Measurements on BaAl2O4 (P63) find a density of 3.99 g/cm³. With PBE, we obtain for BaAl2O4 (P6322) a ρ_calc of 3.96 g/cm^3, an energy relative to competing phases of 6 meV/atom and an atomization energy per atom of 6.07 eV atom⁻¹.
In the lab, AuY (Pm-3m) shows a = 3.559 Å (diffraction). With PBEsol, we obtain for CsCl-type AuY a ρ_calc of 10.61 g/cm^3, a ⟨dNN⟩ of 3.075 Å, a unit cell dimension a of 3.550 Å and a mean Au-site bond distance (CN = 8) of 3.075 Å.
With HSE06, we obtain for YSc2Te2Br5 (P-1) a computed direct band gap of 1.40 eV.
Experimentally, TlInS2 (monoclinic layered, C2/c) has a band gap of 2.23 eV (300 K, optical measurements). Calculations on TlInS2 (thallium indium disulfide) (Cmc21) with r2SCANh yield a computed VBM–CBM gap of 2.80 eV.
Calculations on Y2HS2 (P4/nmm) with r2SCAN+rVV10, for the best-conducting or the mean polarisation yield a photon energy at which the imaginary part of the interband dielectric function reaches 1 (highest-conductivity polarization or polarization average) of 0.55 eV and a lowest plasmon energy for the most conductive or the average polarisation of 1.96 eV.
Calculations on NiRb2Cl6 (P-3m1) with r2SCAN yield a high-frequency dielectric constant ε∞ (r2SCAN) of 4.34.
Calculations on Al3P2Sb (I-4m2) with PET-OMat-S+D3(BJ) (machine-learned potential) yield an atomic volume of 22.9 Å3/atom.
With PBEsol against the same mixture relaxed again, we obtain for CsCuCd2Te3 (Ama2) (compare: mixture) an energy above the competing phase assemblage at the GGA-PBEsol level of 56 meV/atom.
With rev-vdW-DF2, we obtain for Ga2SeS (P63mc) an atomic volume of 23.5 Å3/atom.
Calculations on ReBe4N5 (Cc) (compare: mixture) with PBEsol yield a GGA-PBEsol atomic volume of 8.49 Å3/atom and a PBEsol formation enthalpy ΔHf at 0 K of -0.727 eV atom⁻¹.
With r2SCAN+rVV10, we obtain for HgPSe2S (P-1) a magnetic moment of 0.00 μB/atom.
With r2SCAN, we obtain for KSi3AsSe5 (P1) an energy relative to competing phases of 53 meV/atom and an atomization energy per atom of 3.63 eV atom⁻¹.